Calculated properties

EAM (force field) predicts that MoCoAl₁₀ in R3̄ (remark: doubtful: it relaxed to a cell whose proportions differ from the given one's by over 8%) has a mean atomic volume of 16 Å³/atom.
DFT-r2SCAN predicts that orthorhombic platinum monogermanide has a net magnetization of 0.0 μB per atom.
DFT-PBE gives K₃CuO₂ in P4₂/mnm a theoretical VBM–CBM gap of 1.6 eV.
DFT-PBEsol gives 2H-silicon carbide (-1.5% (101̄0) biaxial strain) (remark: without LO-TO splitting) a maximum zone-center phonon frequency (no LO-TO splitting) of 857 cm⁻¹. Measurements on unstrained SiC (3-layer polytype, F-43m) find a highest zone-centre phonon of 795 cm⁻¹ (Raman).
DFT-PBE gives Li₂MoO₄ (dilithium molybdate) in Pmn2₁ a mean atomic volume of 14 Å³/atom. In experiments on Li2MoO4 (R-3), the volume is 13.49 Å³/atom (150 K, diffraction).
DFT-PBEsol predicts that tetragonal rutile stannic oxide has a mean atomic volume of 12 Å³/atom. In experiments on SnO2 (P42/mnm), the volume is 11.97 Å³/atom (diffraction).
DFT-r2SCAN gives LaCu₅P₃ in Cmcm a net magnetization of 0.0 μB per atom.
MACE-MPA-0 (machine-learned potential) predicts that PtIr₇Ge₇Si in Cm has a lowest optical-branch frequency at the BZ center (negative for an imaginary mode) of 36.80 cm⁻¹.
DFT-r2SCAN gives LuNi2Si2 in I4/mmm a DOS within ~0.2 eV of EF of 0.577 states/eV per atom.
DFT-PBE gives the (100) surface of RhIrO4 in Cmmm (9.6 Å film) an average distance from each atom to its closest neighbor of 1.964 Å, a slab thickness between the outermost nuclei of 8.835 Å and a smallest interatomic separation of 1.917 Å.
PET-OMAD-S (machine-learned potential) gives bcc barium metal (6 GPa) a mean atomic volume of 38 Å³/atom. In experiments on Ba (Im-3m) at ambient pressure, the volume is 63.44 Å³/atom (300 K, diffraction).
MACE-MPA-0 (machine-learned potential) predicts that SiO2 in I41/amd has a mean atomic volume of 9 Å³/atom. When SiO2 (P3121) is measured, the volume is 12.58 Å³/atom (diffraction).